First-principles data

| Formula | Symmetry | System | measured | Method | Drude plasma frequency [eV] |
|---|---|---|---|---|---|
| SnSbTe | P4/nmm, no. 129 | - | - | r2SCAN+rVV10, from the optical spectrum | 6.04 |
| Sr2Zn2Al intermetallic | Immm, no. 71 | - | - | r2SCAN, from the optical spectrum | 4.30 |
| strontium neodymium oxide (Sr3NdO4) | Pm-3m, no. 221 | - | - | r2SCAN, from the optical spectrum | 3.86 |
| orthorhombic NiSi | Pnma, no. 62 | wavelength: 555, thickness: 10 | plasma energy 3.8 eV (Drude fit to optical constants) | PBEsol, from the optical spectrum | 5.34 |
| Cu21OTe16 | P1 | - | - | r2SCAN, from the optical spectrum | 2.06 |
| strontium niobium oxide (SrNb4O6) | P4/mmm, no. 123 | - | - | r2SCAN, from the optical spectrum | 3.06 |
| Ti5ON4 | Immm | wavelength: 633, thickness: 10 | - | r2SCAN, from the optical spectrum | 7.23 |
| Al3Zr7N11 | P31m | wavelength: 555, thickness: 200 | - | r2SCAN, from the optical spectrum | 2.08 |